Computed values

magnesium chromium carbide MgCrC (Pbcm, no. 57), double counting: fixed, bands: pbesol, kelvin: 600 by PBEsol+DMFT at 600 K with a fixed double counting => DMFT magnetic-ion character of the band-edge states (lesser of the two edge values, 0 if there is no gap or a broad band defines it) 0.00 %, electronic heat capacity coefficient by DMFT 7.2 mJ/(mol K²)
YFeB (P4/nmm), double counting: fixed, bands: pbesol, kelvin: 600 by PBEsol+DMFT at 600 K with a fixed double counting => DMFT magnetic-ion character of the band-edge states (lesser of the two edge values, 0 if there is no gap or a broad band defines it) 0.00 %, electronic heat capacity coefficient by DMFT 17.7 mJ/(mol K²)
yttrium cobalt germanide YCoGe (P4/nmm, no. 129), double counting: fixed, bands: pbesol, kelvin: 600 by PBEsol+DMFT at 600 K with a fixed double counting => DMFT magnetic-ion character of the band-edge states (lesser of the two edge values, 0 if there is no gap or a broad band defines it) 0.00 %, electronic heat capacity coefficient by DMFT 15.9 mJ/(mol K²); vs experiment: YCoGe (Pnma): Sommerfeld coefficient 6.6 mJ/(mol K²) (below 10 K, from the specific heat, on a single crystal)
YCoIn2 (Imma) by r2SCAN+DMFT at 600 K with a fixed double counting => DMFT magnetic-ion character of the band-edge states (lesser of the two edge values, 0 if there is no gap or a broad band defines it) 0.00 %, electronic heat capacity coefficient by DMFT 27.6 mJ/(mol K²)
niobium vanadium boride NbVB4 (P6/mmm, no. 191) by r2SCAN+DMFT at 600 K with a fixed double counting => DMFT magnetic-ion character of the band-edge states (lesser of the two edge values, 0 if there is no gap or a broad band defines it) 0.00 %, electronic heat capacity coefficient by DMFT 6.12 mJ/(mol K²)
Ca3LaNi2 (C2/m) by r2SCAN+DMFT at 600 K with a fixed double counting => DMFT magnetic-ion character of the band-edge states (lesser of the two edge values, 0 if there is no gap or a broad band defines it) 0.00 %, electronic heat capacity coefficient by DMFT 11.82 mJ/(mol K²)
iron nickel antimonide FeNiSb4 (P21/c, no. 14), double counting: fixed, bands: r2scan, kelvin: 600 by r2SCAN+DMFT at 600 K with a fixed double counting => DMFT magnetic-ion character of the band-edge states (lesser of the two edge values, 0 if there is no gap or a broad band defines it) 0.00 %, electronic heat capacity coefficient by DMFT 3.30 mJ/(mol K²)
zirconium niobium carbide Zr2Nb2C3 (R-3m, no. 166), double counting: fixed, bands: pbesol, kelvin: 600 by PBEsol+DMFT at 600 K with a fixed double counting => DMFT magnetic-ion character of the band-edge states (lesser of the two edge values, 0 if there is no gap or a broad band defines it) 0.00 %, electronic heat capacity coefficient by DMFT 4.55 mJ/(mol K²)
Ti4Mn3Fe intermetallic (Im-3m, no. 229), double counting: fixed, bands: r2scan, kelvin: 600 by r2SCAN+DMFT at 600 K with a fixed double counting => DMFT magnetic-ion character of the band-edge states (lesser of the two edge values, 0 if there is no gap or a broad band defines it) 0.00 %, electronic heat capacity coefficient by DMFT 20.0 mJ/(mol K²)
Hf2ZrNi9 intermetallic (R-3m, no. 166), double counting: fixed, bands: pbesol, kelvin: 600 by PBEsol+DMFT at 600 K with a fixed double counting => DMFT magnetic-ion character of the band-edge states (lesser of the two edge values, 0 if there is no gap or a broad band defines it) 0.00 %, electronic heat capacity coefficient by DMFT 12 mJ/(mol K²)
LiLa12Co6 intermetallic (Im-3, no. 204) by r2SCAN+DMFT at 600 K with a fixed double counting => DMFT magnetic-ion character of the band-edge states (lesser of the two edge values, 0 if there is no gap or a broad band defines it) 0.00 %, electronic heat capacity coefficient by DMFT 58.7 mJ/(mol K²)
NbV2Ga intermetallic (P42/mmc, no. 131), double counting: fixed, bands: r2scan, kelvin: 600 by r2SCAN+DMFT at 600 K with a fixed double counting => DMFT magnetic-ion character of the band-edge states (lesser of the two edge values, 0 if there is no gap or a broad band defines it) 0.00 %, electronic heat capacity coefficient by DMFT 22.0 mJ/(mol K²)
chromium nickel carbide Cr3Ni2C (P4132, no. 213), double counting: fixed, bands: r2scan, kelvin: 600 by r2SCAN+DMFT at 600 K with a fixed double counting => DMFT magnetic-ion character of the band-edge states (lesser of the two edge values, 0 if there is no gap or a broad band defines it) 0.00 %, electronic heat capacity coefficient by DMFT 24 mJ/(mol K²)
Fe9ZnAl17 intermetallic (I4mm, no. 107), double counting: fixed, bands: r2scan, kelvin: 600 by r2SCAN+DMFT at 600 K with a fixed double counting => DMFT magnetic-ion character of the band-edge states (lesser of the two edge values, 0 if there is no gap or a broad band defines it) 0.00 %, electronic heat capacity coefficient by DMFT 16 mJ/(mol K²)
zirconium titanium nitride ZrTi3N4 (Cmmm, no. 65) by PBEsol+DMFT at 600 K with a fixed double counting => DMFT magnetic-ion character of the band-edge states (lesser of the two edge values, 0 if there is no gap or a broad band defines it) 0.00 %, electronic heat capacity coefficient by DMFT 9.52 mJ/(mol K²)
titanium iridium silicide TiIrSi (Pnma, no. 62) by r2SCAN+DMFT at 600 K with a fixed double counting => DMFT magnetic-ion character of the band-edge states (lesser of the two edge values, 0 if there is no gap or a broad band defines it) 0.00 %, electronic heat capacity coefficient by DMFT 6.12 mJ/(mol K²)
TmNiP (P63/mmc) by PBEsol+DMFT at 600 K with a fixed double counting (remark: 4f levels left out) => DMFT magnetic-ion character of the band-edge states (lesser of the two edge values, 0 if there is no gap or a broad band defines it) 0.00 %, electronic heat capacity coefficient by DMFT 3.3 mJ/(mol K²)
titanium manganese carbide Ti5Mn3C (P4/mmm, no. 123), double counting: fixed, bands: pbesol, kelvin: 600 by PBEsol+DMFT at 600 K with a fixed double counting => DMFT magnetic-ion character of the band-edge states (lesser of the two edge values, 0 if there is no gap or a broad band defines it) 0.00 %, electronic heat capacity coefficient by DMFT 32.4 mJ/(mol K²)
Ti5Te6 (C2/m) by r2SCAN+DMFT at 600 K with a fixed double counting => DMFT magnetic-ion character of the band-edge states (lesser of the two edge values, 0 if there is no gap or a broad band defines it) 0.00 %, electronic heat capacity coefficient by DMFT 53 mJ/(mol K²)
La12Ni6Zn intermetallic (Im-3, no. 204) by PBEsol+DMFT at 600 K with a fixed double counting => DMFT magnetic-ion character of the band-edge states (lesser of the two edge values, 0 if there is no gap or a broad band defines it) 0.00 %, electronic heat capacity coefficient by DMFT 48.4 mJ/(mol K²)
MgCoGa intermetallic (Imma, no. 74) by PBEsol+DMFT at 600 K with a fixed double counting => DMFT magnetic-ion character of the band-edge states (lesser of the two edge values, 0 if there is no gap or a broad band defines it) 0.00 %, electronic heat capacity coefficient by DMFT 20.04 mJ/(mol K²)
Nd5Co7BH9 (P4/nmm, no. 129), double counting: fixed, bands: r2scan, kelvin: 600 by r2SCAN+DMFT at 600 K with a fixed double counting (remark: 4f levels left out) => DMFT magnetic-ion character of the band-edge states (lesser of the two edge values, 0 if there is no gap or a broad band defines it) 0.00 %, electronic heat capacity coefficient by DMFT 163 mJ/(mol K²)
zirconium titanium carbide Zr2Ti2C3 (C2/m, no. 12) by r2SCAN+DMFT at 600 K with a fixed double counting => DMFT magnetic-ion character of the band-edge states (lesser of the two edge values, 0 if there is no gap or a broad band defines it) 0.00 %, electronic heat capacity coefficient by DMFT 6.622 mJ/(mol K²)
titanium vanadium chromium carbide TiVCrC (P4/nmm, no. 129), double counting: fixed, bands: r2scan, kelvin: 600 by r2SCAN+DMFT at 600 K with a fixed double counting => DMFT magnetic-ion character of the band-edge states (lesser of the two edge values, 0 if there is no gap or a broad band defines it) 0.00 %, electronic heat capacity coefficient by DMFT 14.0 mJ/(mol K²)